DFT results

Task: estimate the r2SCAN+rVV10 result for 2L-Ta₂Te₃ (remark: this method failed a lab check: work of separation).
Answer: separation energy per unit area 0.349 J/m^2

Q: What does DFT-HSE06 give for CeKO₆VW (Cm)?
A: The largest absolute integrated magnetization in any V atomic sphere is 1.96 μB and the largest absolute integrated magnetization in any Ce atomic sphere is 0.95 μB.

Q: What does r2SCAN+D3(BJ) give for verbeekite (palladium diselenide)?
A: The Hill-averaged shear modulus GH is 33.16 GPa, the aggregate Young's modulus Y (VRH) is 83.59 GPa, the energy difference ΔE with respect to the octahedral 1T phase is -6.33 meV atom⁻¹, the Poisson's ratio from the Hill-averaged bulk and shear moduli is 0.260, the longitudinal sound speed in the polycrystalline material is 3.772 km s⁻¹ and the shear sound speed (polycrystalline) is 2.147 km s⁻¹.

Task: estimate the DFT-HSE06 result for a Bi-on-S antisite in Bi₂La₄S₉ (Pnma) (crystallographic site 4c, frac. coords. [0.44, 0.25, 0.21]) (remark: further charges may be stable).
Answer: transition level ε(3+/1+) measured from the VBM 0.63 eV, transition level ε(3+/1+) measured down from the CBM 1.07 eV, transition level ε(1+/1-) measured from the VBM 1.10 eV and transition level ε(1+/1-) measured down from the CBM 0.60 eV

Q: What does DFT-PBEsol give for AlCuO₈W₂ (C2/c)?
A: The bulk modulus is 176 GPa.

Task: estimate the DFT-r2SCAN result for Zr4Rh4SbAs3 (P-43m) (-1.5% uniaxial strain along [001]).
Answer: volume per atom 19 Å^3/atom

Q: What does DFT-r2SCAN give for BaGa₃Pt (Cmcm)?
A: The real part of the dielectric function at 633 nm is -8.8 and the Im(ε) at 633 nm is 17.

Task: estimate the r2SCAN+U result for CrLa₃Mn₃O₁₂Sr (R3).
Answer: magnetization 0.40 T

Q: What does DFT-r2SCAN give for Ga₃RhSc₈ (P6₃mc)?
A: The unscreened plasma frequency is 0.45 eV, the Fermi velocity vF (rms) is 1.46 ×10⁵ m/s, the ρ0λ product is 387 ×10⁻¹⁶ Ω m², the minimum plasma energy ħω_p is 0.35 eV, the highest plasma frequency ωp in any direction is 0.50 eV and the product of bulk resistivity and mean free path (ρ0λ) along the optimal axis is 338 ×10⁻¹⁶ Ω m².

Q: What does DFT-r2SCAN give for the (001) face of BaP₂Pd₃ (C2/m)?
A: The surface energy per unit area is 0.8 J/m^2.

Q: What does DFT-HSE06 give for the (111̄) face of O₆RhSrY₂ (P2₁/c) (outermost layer O, subsurface Y₂O and O, from the bulk band edges)?
A: The valence band maximum below the vacuum level is 4.1 eV.

Q: What does DFT-r2SCAN give for Li2Fe3ScTe6 (P-31m)?
A: The shear modulus G is 22 GPa and the Young's modulus of elasticity is 58 GPa.

Q: What does DFT-r2SCAN give for HfMnRh₆ (P4/mmm)?
A: The average Hf Bader charge is 1.79 e, the average Mn Bader charge is 0.92 e and the average Rh Bader charge is -0.45 e.

Q: What does r2SCAN+rVV10 give for In₇Ni₉Se₄ (R3̄m)?
A: The volume per atom is 17 Å^3/atom.

Q: What does DFT-r2SCAN give for melt-quenched amorphous La₂O₃–ZrO₂–Ta₂O₅–Al₂O₃ (23.6 mol% La₂O₃, 42.5 mol% ZrO₂, 19.7 mol% Ta₂O₅, 14.2 mol% Al₂O₃) (remark: a learned potential made the glass)?
A: The static relative permittivity is 20.619.

Q: What does DFT-PBEsol give for Ti2AgAl3 (R-3m)?
A: The lattice parameter along the a axis is 5.181 Å and the lattice constant c is 12.34 Å.

Q: What does DFT-r2SCAN give for MgZnPt3Si (R3m)?
A: The bulk modulus is 172 GPa.

Task: estimate the DFT-HSE06 result for a Sn–vacancy defect pair (Sn_Ga–V_In) in indium gallium zinc oxide (InGaZnO₄) (P2/m) (atomically ordered alloy) (remark: Sn_Ga–v_In(+2) can rearrange into a lower defect; the host may rearrange around Sn_Ga–v_In(+2); a lower state of Sn_Ga–v_In(+2) may be missing; Sn_Ga–v_In can rearrange into a lower defect).
Answer: defect magnetic moment μ in the q = +2 state 2 μB

Q: What does DFT-r2SCAN give for La3BiO7 (Cmcm)?
A: The electron DOS mass mde is 0.76 m0, the conduction band effective density of states Nc at 300 K is 1.7e+19 per cm³, the energy offset of the second conduction band from the first is 1.16 eV, the valence-band hole effective mass is 2.2 m0, the mh* (DOS) is 2.6 m0 and the effective density of states in the valence band at 300 K is 1e+20 per cm³.

Q: What does r2SCAN + SOC give for p-type conduction in DyNaSe₂ (R3̄m)?
A: The (PF/τ)_max (300 K) is 6.8 ×10¹⁰ W/(m K² s), the (PF/τ)_max (600 K) is 19 ×10¹⁰ W/(m K² s) and the (PF/τ)_max (900 K) is 33 ×10¹⁰ W/(m K² s).

Task: estimate the DFT-r2SCAN result for AuGe₂In₃Y₃ (P6̄2m).
Answer: 5p orbital population per In atom (occupied states) 2.2, occupied In 5p band center relative to the Fermi level -3.71 eV, 4s orbital population per Ge atom (occupied states) 1.3, occupied Ge 4s band center relative to the Fermi level -8.99 eV, 4p orbital population per Ge atom (occupied states) 3.0 and occupied Ge 4p band center relative to the Fermi level -3.08 eV

Task: estimate the DFT-r2SCAN result for Nb₈Rh (I4/mmm).
Answer: elastic modulus c11 297 GPa, elastic modulus c12 143 GPa, elastic modulus c13 142 GPa, elastic modulus c33 280 GPa, elastic modulus c44 41.5 GPa and elastic modulus c66 52.9 GPa

Task: estimate the DFT-HSE06 result for β-ruthenium tetraphosphide (P1̄).
Answer: computed band gap 2.0 eV
In the lab, it shows a band gap of 0.64 eV (h, triclinic, powder, 400 to 550 K, thermal gap, twice the resistivity activation energy, resistivity vs temperature).

Task: estimate the r2SCAN+U result for iron(II) hydroxychloride (Fe₂(OH)₃Cl) (P2₁/c).
Answer: volume per atom 11 Å^3/atom
In experiments on Fe2(OH)3Cl (Pnma), the volume is 11.50 Å³/atom (293 K, diffraction).